Simulation summary

Calculations on a largely disordered CaRu gate on a-ZrO2, with 2 O/nm² at the interface with r2SCAN meta-GGA (remark: a learned potential made the glass; this method failed its lab check) yield a gate electrode EWF of 3.354 eV.
Calculations on Ag5KSi3O9 in P2_12_12_1 with r2SCAN meta-GGA yield a ΔH_f of -1.71 eV/atom.
Calculations on tetragonal ZnSb2O6(101) covered by hexagonal ThNi2(10-10) with r²SCAN+rVV10 (remark: this method failed a lab check: work of separation) yield a separation work of 3.89 J/m2.
With r²SCAN+rVV10 with HSE06 band edges, we obtain for trigonal MgAl2C2(10-11) with a monoclinic BiVO4(11-1) overlayer a valence band discontinuity ΔE_v (positive if higher in BiVO4) of -2.38 eV and a conduction band discontinuity ΔE_c (positive if higher in BiVO4) of -1.77 eV.
Calculations on Si2P3H in Cc with r2SCAN meta-GGA yield a ΔH_f of -0.10 eV/atom.
Calculations on PtFr4O4 in I4/m with r²SCAN+rVV10 yield a Pt 5d projected DOS at the Fermi level (states/eV per Pt atom) of 1.14 and an O 2p projected DOS at the Fermi level (states/eV per O atom) of 0.48.
With r²SCAN with spin–orbit coupling, we obtain for SnCo2Ti2 in R-3m a μ_orb of Co (spins ∥ c) of 0.050 μB and a Co orbital moment for magnetization along the a axis of 0.050 μB.
With r²SCAN+rVV10, we obtain for Ba2HOAt in C2/m (at 600 K) a lattice thermal conductivity along the a axis within a single 100 nm grain of 0.49 W/(m·K), a κ_L along b in a single 100 nm grain of 1.0 W/(m·K) and a lattice thermal conductivity along the c axis within a single 100 nm grain of 0.45 W/(m·K).
Calculations on GaNi3Mn2 in Cmmm (double counting: fixed, bands: r2scan, kelvin: 600) with r²SCAN+DMFT at 600 K with a fixed double counting yield a percentage of magnetic-ion-derived states at the poorer edge of the DMFT gap E_g, reported as 0 if E_g is zero or set by a wide band of 0.00 % and a DMFT lasting moment m averaged over the Mn sites of 3.50 μB.
Calculations on B2PAs in P-4m2 (at 8 GPa) with DFT-LDA yield a lowest Γ-point phonon frequency excluding acoustic modes (imaginary reported as negative) of 248.5 cm-1.
Calculations on WRbBr6 in C2/c with r²SCAN+U+rVV10 yield a W spin moment magnitude (with SOC) of 0.75 μB and a net spin magnetisation including spin-orbit coupling of 0.97 μB per formula unit.
Calculations on trigonal CaMg2Bi2(0001) covered by tetragonal MoSi2(101) with r²SCAN+rVV10 yield a minimum atom–atom distance between film and substrate of 2.78 angstrom.
With r²SCAN+rVV10 shifted to the HSE06 gap, we obtain for SnU3K2S8 in R3m an ordinary-ray index of refraction at a wavelength of 589 nm of 3.24 and a refractive index for 589 nm light polarised parallel to the c-axis of 2.13.
With r²SCAN+U, we obtain for the (201) face of NiAgF5 in C2/c a specific surface energy of 0.44 J/m2.
Calculations on TiHfSr2O6 in P4/mmm (at 7.5 GPa) with DFT (PBEsol) yield a cell volume per atom of 12.3 Å3/atom.
Calculations on WYO4 in C2 with HSE06 hybrid DFT yield an optical permittivity ε_opt of 5.98, a n of 2.45, a birefringence of 0.355, a reflectance R (hν < E_g) of 0.176 and an electronic polarisability of 10.9 Å³ per formula unit.
Calculations on Sr3SbN in P6_3/mmc with HSE06 hybrid DFT yield a calculated minimum direct energy gap of 1.52 eV. Experimentally, Sr3SbN (Pm-3m) has a band gap of 1.15 eV (powder, diffuse reflectance).
Calculations on NiYLa in P2_1/m with r2SCAN meta-GGA yield an intensity reflection coefficient at 450 nm of 50 %, an intensity reflection coefficient at 550 nm of 53 %, an intensity reflection coefficient at 633 nm of 54 % and an intensity reflection coefficient at 650 nm of 54 %.
With r2SCAN meta-GGA, we obtain for NiNdO2 in P4/mmm a Neel point ignoring 4f magnetism of 312 K, a magnetic ordering temperature in the mean-field approximation with 4f moments omitted of 422 K, a Curie–Weiss temperature excluding 4f moments of -248 K, a bandwidth of spin-wave excitations of 263 meV and a maximum magnon propagation speed of 77 km/s.
With r2SCAN meta-GGA, we obtain for Ru5MoSc2B2 in P4/mbm a CIE 1976 lightness of 81, a color coordinate a* of -1, a color parameter b* of 1 and a C* of 1.
With r2SCAN meta-GGA, we obtain for Hf3Si4AsTe in Cmcm a total magnetic moment per atom of 0.00 Bohr magnetons per atom.
With r2SCAN meta-GGA, we obtain for Pd2Y2La in P4/mbm an optical dielectric constant (real part, 633 nm) of -6.1 and an imaginary part of the dielectric function at 633 nm of 19.
With r²SCAN+U, we obtain for Co-1212 (CoCu2YSr2O7) a rate of change of the band gap with pressure of 0.6 meV/GPa, a calculated change in band gap per unit volumetric strain of -0.08 eV, a calculated volume deformation potential of the minimum direct band gap of -1.98 eV, a log-log slope of magnetic moment versus volume of 0.10 and a modulus of hydrostatic compression of 126 GPa.
With r2SCAN meta-GGA, we obtain for InPdPt2 in P4/mmm a mean Bader atomic volume of platinum of 17.9 Å3, a mean Bader atomic volume of palladium of 15.3 Å3 and a mean Bader atomic volume of indium of 13.3 Å3.